Computed values

With r²SCAN, we obtain for TaMnSi [Pnma] a ΔE vs. competing phases of -84 meV per atom and a N(E_F) of 0.25 per eV per atom.
Calculations on TiTaGe₂ [Pmmm] with GGA-PBE yield a formation energy from the elements of -0.18 eV per atom.
Calculations on ThPdBi [F4̄3m] with r2SCAN+rVV10 yield a formation energy from the elements of -0.78 eV per atom.
With PBE+D3(BJ), we obtain for a two-dimensional (2D) nanosheet of InSbTe₃ [R3m] (1 layer) a cleaving energy of 0.46 J/m^2.
Calculations on Nb₃Te [Pm3̄n] with r2SCAN+rVV10 yield a spectral bandwidth of optical hyperbolicity of 0.00 eV, a C* of 5, a CIELAB L* of 83, a CIE a* of -2, a color coordinate b* of 5 and a minimum plasma energy over polarizations of 4.62 eV.
In experiments on NiB (Cmcm), the volume is 8.02 Å³/atom (diffraction). With GGA-PBEsol, we obtain for NiB [Cmcm] an average volume per atom of 7.8 Å³ per atom.
In experiments on YbZn (Pm-3m), the volume is 23.90 Å³/atom (diffraction). Calculations on B2 YbZn [Pm3̄m] with r²SCAN yield an average volume per atom of 22.3 Å³ per atom.
Calculations on Al4SbAs3 [I-42m] with GFN1-xTB (tight binding) yield a minimum optical phonon frequency ω_min at the Γ point (imaginary modes negative) of 22.91 cm^-1.
Calculations on CdZnSe2 [P-4m2] (-2% uniaxial strain along [001]) with PBEsol on HSE06 bands with spin–orbit coupling yield a mean mobility of electrons over crystal directions at 300 K of 746.4 cm2/V·s, a longitudinal electron mobility (parallel to stress, 300 K) of 724.7 cm2/V·s, a mean transverse electron mobility (⊥ to the loading axis, 300 K) of 757.2 cm2/V·s, a 300 K hole mobility μ_p, avg. over crystal directions of 57.41 cm2/V·s, a μ_p (∥ stress, 300 K) of 50.58 cm2/V·s and an average hole mobility perpendicular to the stress at 300 K of 60.83 cm2/V·s.
With r2SCAN+rVV10, we obtain for LuHf₂Nb₃In₂ [P4/mmm] a net magnetic moment μ of 0.02 μB per atom.
Calculations on BaZn₂Sb₂ [Pnma] with r2SCAN+rVV10 yield an average volume per atom of 27.4 Å³ per atom.
Calculations on Sr₂RuH₄ [I4/mmm] with r²SCAN yield a formation energy from the elements of -0.53 eV per atom.
In the lab, unstrained Ir (Fm-3m) shows a resistivity of 5.1 μΩ cm (295 K, residual resistivity subtracted) and an electron–phonon coupling constant of 0.34 (by McMillan's formula, inverted McMillan formula from Tc and the Debye temperature). In the lab, unstrained Ir (fcc, Fm-3m) shows a resistivity of 5.1 μΩ cm (293 K). With r²SCAN, we obtain for Ir (+1.5% biaxial strain in the (001) plane) a phonon-limited basal-plane resistivity at 300 K of 5.237 μΩ cm, an e-ph resistivity at 300 K (I ∥ c) of 5.432 μΩ cm, a dimensionless electron–phonon coupling λ_el-ph of 0.464 and a conduction-electron mean free path at 300 K of 7.654 nm.
Calculations on Cs3CuO3 [P-62m] with r²SCAN yield a density ρ of 4.88 g cm⁻³, a ΔE vs. competing phases of 41 meV per atom and an E_coh of 3.18 eV per atom.
With r2SCAN+rVV10, averaged at 300 K, we obtain for CsAuIBr₂ [I4/mmm] an average effective mass of holes of 0.22 m_e.
With HSE, we obtain for ScSeBr [Pmmn] a calculated E_g^dir of 2.41 eV.